## SnNiPdTi (F-43m)
r²SCAN+rVV10 results
cell volume per atom: 15.2 Å³/atom

## BaMoP2O8 (P-3)
r²SCAN+SOC results
spin-only magnetisation: 0.14 T

## Cu2RbS3 (150) (Cmcm)
DFT (r2SCAN) results
E_surf: 0.36 J m⁻²

## LiSr3TaO6 (R-3c)
DFT (r2SCAN) results
highest infrared-active longitudinal optical mode frequency: 677 cm⁻¹

## SnCdTl2Se4 (I-42m)
B3LYP results
cell parameter a: 8.494 angstrom
unit cell dimension c: 7.111 angstrom
observed: a = 8.049, c = 6.857 Å (polycrystal, powder X-ray diffraction)

## FeCo3Mn4 (P4/mmm)
DFT (LDA) results
bulk modulus B0: 253 GPa

## Sc4AsSe3 (Pm-3m)
isotropic Eliashberg theory in r²SCAN results
isotropic Migdal–Eliashberg critical temperature: 1.5 K

## Ni9Mg2Ca (R-3m)
DFT (r2SCAN) results
d ln M/d ln V: 1.57
B: 136 GPa

## PtCuF6 (Cc)
DFT (r2SCAN) results
maximum phonon frequency: 628 cm⁻¹
highest LO phonon frequency at Γ: 628 cm⁻¹
mean vibrational frequency: 301 cm⁻¹
Debye temperature from the mean lattice vibrational frequency: 577 K
largest gap in the phonon spectrum: 87 cm⁻¹
energy of zero-point lattice vibrations: 55.9 meV per atom

## VY6O12 (R-3)
DFT (r2SCAN) results
N(EF): 0.45 per eV per atom

## NaSi3BO8 (P-1)
r²SCAN+rVV10 results
aggregate shear modulus: 51.1 GPa
aggregate Young's modulus: 126 GPa
ν (polycrystalline): 0.235
stiffness matrix element C11: 231 GPa
stiffness matrix element C12: 14.4 GPa
stiffness matrix element C13: 52.7 GPa

## GaCO3F (P21)
r²SCAN+rVV10 results
formation energy from the elements: -1.92 eV atom⁻¹